{"compound": "InAlSeS2", "space_group": "Cmc21", "system": "holes", "method": "r2SCAN+SOC", "S at carrier concentration 1e+18 cm⁻³ and T = 900 K [uV/K]": 775, "S at carrier concentration 1e+19 cm⁻³ and T = 900 K [uV/K]": 577, "S at carrier concentration 1e+20 cm⁻³ and T = 900 K [uV/K]": 380, "S at carrier concentration 1e+21 cm⁻³ and T = 900 K [uV/K]": 190}
{"compound": "Ba1 O5 Pb1 Sr2", "space_group": "No. 71", "method": "r2SCAN", "distance to the convex hull [meV atom⁻¹]": 47, "crystal binding energy relative to isolated atoms [eV/atom]": 4.88, "D_calc [g/cm³]": 6.47, "ΔE_f with SOC [eV/atom]": -2.334}
{"compound": "Al1 Ga3 N4", "space_group": "No. 8", "system": "holes in the valence band", "method": "HSE06+SOC", "S at carrier concentration 1e+18 cm⁻³ and T = 900 K [uV/K]": 780, "S at carrier concentration 1e+19 cm⁻³ and T = 900 K [uV/K]": 582, "S at carrier concentration 1e+20 cm⁻³ and T = 900 K [uV/K]": 384, "S at carrier concentration 1e+21 cm⁻³ and T = 900 K [uV/K]": 195}
{"compound": "LaZn(110) deposited on Ag3AsSe3(11-20)", "method": "r2SCAN+rVV10 with HSE06 band edges", "remark": "this method failed a lab check: a barrier's change between two metals on one substrate", "electron injection barrier [eV]": 0.63, "hole injection barrier [eV]": 0.72}
{"compound": "Ce2H4S", "space_group": "R-3m", "method": "r2SCAN", "computed bandgap energy [eV]": 0.5}
{"compound": "NiCo2S4", "space_group": "Fd-3m", "method": "LDA", "electronic density of states near the Fermi level (within about 0.4 eV) [states/eV per atom]": 0.565}
{"compound": "Cu1 F1 S1 Sr1", "space_group": "No. 129", "system": "H at an interstitial site, under the most favorable growth conditions for the defect", "method": "r2SCAN with HSE06 band edges", "ΔH_f (E_F = E_VBM + E_g/2) [eV]": 2.41}
{"compound": "Cu1 Sn3 Zr5", "space_group": "No. 193", "method": "r2SCAN", "maximum ρλ over the transport axes [×10⁻¹⁶ Ω m²]": 37.8}
{"compound": "H2 Li1 O4 P1", "space_group": "No. 33", "system": "free carriers (electrons)", "method": "r2SCAN+SOC", "maximum power factor divided by relaxation time at 300 K [×10¹⁰ W/(m K² s)]": 3.1, "maximum power factor divided by relaxation time at 600 K [×10¹⁰ W/(m K² s)]": 8.7, "maximum power factor divided by relaxation time at 900 K [×10¹⁰ W/(m K² s)]": 16}
{"compound": "La3Cu2In7", "space_group": "Cmmm", "method": "r2SCAN", "ε′(633 nm)": -4.1, "imaginary part of the dielectric function at 633 nm": 19}
{"compound": "amorphous Si50La31Zr19 oxynitride with 39% N", "method": "r2SCAN+rVV10", "remark": "a learned potential made the glass", "material density [g/cm³]": 4.63}
{"compound": "Au6 Ba2 Sn3", "space_group": "No. 189", "method": "r2SCAN", "maximum ρλ over the transport axes [×10⁻¹⁶ Ω m²]": 26.3}
{"compound": "Hf1 Mo1 N2", "space_group": "No. 62", "method": "HSE06", "D_calc [g/cm³]": 11.73, "energy relative to the most stable decomposition products [meV atom⁻¹]": -1}
{"compound": "Pd5AuAg2", "space_group": "P2/m", "method": "r2SCAN", "average volume per atom [Å3/atom]": 16}
{"compound": "Cu2NiSn", "space_group": "P4/mmm", "method": "r2SCAN", "average volume per atom [Å3/atom]": 13, "lab value": "Cu2NiSn (Fm-3m): volume 13.26 Å³/atom (diffraction)"}
{"compound": "Gd1 Se6 Tl9", "space_group": "No. 87", "method": "r2SCAN+rVV10", "distance to the convex hull [meV atom⁻¹]": 11, "crystal binding energy relative to isolated atoms [eV/atom]": 3.31, "D_calc [g/cm³]": 8.95, "ΔE_f with SOC [eV/atom]": -0.638}
{"compound": "Cd2 Se1 Te1", "space_group": "No. 122", "system": "free carriers (electrons)", "method": "HSE06+SOC", "S at carrier concentration 1e+18 cm⁻³ and T = 600 K [uV/K]": -298, "S at carrier concentration 1e+19 cm⁻³ and T = 600 K [uV/K]": -128}
{"compound": "Cu2 Zn3", "space_group": "No. 74", "method": "r2SCAN", "L* (CIELAB colour)": 91, "CIELAB a*": 0.00, "CIELAB b*": 12, "metric chroma C*_ab": 12}
{"compound": "Li6 O7 Zr2", "space_group": "No. 15", "method": "r2SCAN", "net magnetic moment μ [μB per atom]": 0.0}
{"compound": "AcPb3", "space_group": "Cmcm", "method": "r2SCAN", "rigidity modulus [GPa]": 23, "Young's modulus E [GPa]": 59}
{"compound": "Ag2ZnSnTeS3", "space_group": "Cm", "method": "r2SCAN+rVV10", "C44 [GPa]": 21.8, "C55 [GPa]": 17.7, "C66 [GPa]": 7.2, "C15 [GPa]": -0.6, "C25 [GPa]": -1.3, "C35 [GPa]": -0.3}
{"compound": "Ir3 Nb2 Ru1", "space_group": "No. 65", "method": "r2SCAN", "C11 [GPa]": 464, "C12 [GPa]": 225, "C13 [GPa]": 221, "C22 [GPa]": 467, "C23 [GPa]": 196, "C33 [GPa]": 505}
{"compound": "Cr1 P1 S2 Se2", "space_group": "No. 12", "method": "r2SCAN+rVV10", "Pugh's ratio B/G": 1.91, "longitudinal sound velocity [km s⁻¹]": 3.66, "S-wave velocity V_S [km s⁻¹]": 2.03, "average acoustic velocity [km s⁻¹]": 2.26, "Debye temperature T_D [K]": 241, "minimum lattice thermal conductivity [W/mK]": 0.55}
{"compound": "AlSb(110) grown on InGaSb2(100) [zincblende (110)], coincidence cell 3", "method": "r2SCAN+rVV10 with HSE06 band edges", "remark": "this method missed its lab check", "valence band step from InGaSb2 to AlSb [eV]": -0.59, "conduction band step from InGaSb2 to AlSb [eV]": 0.85}